Simulation summary

## β-MgSO4
r2SCAN meta-GGA results
remark: without LO-TO splitting
highest zone-center phonon: 1304 cm-1
experiment: highest zone-centre phonon 1256 cm⁻¹ (powder, Raman spectroscopy)

## AlNaH4 in No. 88, Al_Na^0, 60-atom cell
DFT-LDA results
calculated widest gap near the Fermi level: 2.300 eV
calculated gap between filled and empty levels: 2.300 eV

## Se_Ge or Se_Si substitutional defect at the C49-TiSi2(010)/Si0.5Ge0.5(001) interface, 1.62×10¹⁴ per cm²
r2SCAN meta-GGA results
remark: a lone dopant may differ; an idealized interface; this method failed its lab check
segregation energy (from the interior of Si0.5Ge0.5): -2.86 eV
segregation energy (from the interior of C49-TiSi2): -2.63 eV
partition energy (inside C49-TiSi2 less inside Si0.5Ge0.5): -0.23 eV

## EuNa2IO6 in No. 14
r2SCAN meta-GGA results
effective density of valence states at 300 K: 7.3e+19 per cm³
distance to the next valence band of its spin: 0.00 eV
distance to the valence top of the other spin: 0.43 eV